Calculations on Ir3Mg2Si in P63/mmc with a learned potential, quasi-harmonic to first order, at constant pressure, on a structure that the potential relaxed and DFT didn't yield a molar heat capacity Cp at room temperature using a machine-learning force field of 142.2 J/(mol K).

Calculations on LiH in Fm-3m with PET-OMAD-S (machine-learned potential) (remark: doubtful) yield a direction-averaged CLTE at room temperature of 11.07 ppm/K, an average Grüneisen parameter at room temperature of 0.445, an isobaric heat capacity at room temperature of 27.58 J/(mol K) and an absolute entropy at 298.15 K of 18.636 J/(mol K). Measurements on it find a linear thermal expansion coefficient of 42 10⁻⁶/K (298 K, X-ray lattice constant), a heat capacity of 27.87 J/(mol K) (298 K) and a standard entropy of 20 J/(mol K) (cubic).

With DFT (PBEsol), we obtain for zinc-blende ZnS in F-43m a direction-averaged CLTE at room temperature of 6.415 ppm/K, an average Grüneisen parameter at room temperature of 0.784, an isobaric heat capacity at room temperature of 45.16 J/(mol K) and an absolute entropy at 298.15 K of 58.76 J/(mol K). Experiment gives it a linear thermal expansion coefficient of 6.4 10⁻⁶/K (zincblende, 293 K), a Grüneisen parameter of -0.14 (zincblende, low-temperature limit, from thermal expansion), a heat capacity of 45.8 J/(mol K) (sphalerite, 293 K) and a standard entropy of 58 J/(mol K) (zinc blende, 298 K).

Calculations on YRbS2 in R-3m with DFT (PBEsol) yield an absolute entropy at 298.15 K of 137.56 J/(mol K).

With a learned potential, harmonic, on a structure that the potential relaxed and DFT didn't, we obtain for Al2TeO6 in P42/mnm (element: Te) an edge ratio ν_high/ν_low of the lowest-lying vibrational band gap predicted by an ML potential (1 for a gapless spectrum) of 1.01, a zero-point energy from a machine-learned potential of 91.3 meV per atom, a vibrational entropy at 298 K by a learned potential of 105.3 J/(mol K), a Te phonon band center (MLIP) of 284 1/cm and a √⟨u²⟩ per Cartesian direction for Te at T = 298 K (machine-learned force field) of 0.042 angstrom.

With PBEsol, harmonic, we obtain for PbLi2TeO6 in R3 (element: Te) a PBEsol first phonon gap edge ratio (upper/lower, 1 if gapless) of 1.09, an E_ZPE from PBEsol phonons of 66.4 meV per atom, a S_vib (298 K, PBEsol) of 187 J/(mol K), a PBEsol harmonic phonon heat capacity CV at 298 K of 191 J/(mol K), a phonon band centre of the Te sublattice (DFT-PBEsol) of 238 1/cm and a 1D u_rms (Te, 298 K, PBEsol) of 0.057 angstrom.

Calculations on HgLi2Cl4 in I-42m with a learned potential, harmonic, on a structure that the potential relaxed and DFT didn't yield an edge ratio ν_high/ν_low of the lowest-lying vibrational band gap predicted by an ML potential (1 for a gapless spectrum) of 1.16, a zero-point energy from a machine-learned potential of 35.9 meV per atom and a vibrational entropy at 298 K by a learned potential of 251.3 J/(mol K).

Calculations on O2-type CoLiO2 with r²SCAN+U, harmonic, at constant volume yield a harmonic lattice specific heat at T = 298 K at the r²SCAN+U level of 69.2 J/(mol K). As measured, CoLiO2 (R-3m) has a heat capacity of 71.56 J/(mol K) (298.15 K, adiabatic calorimetry).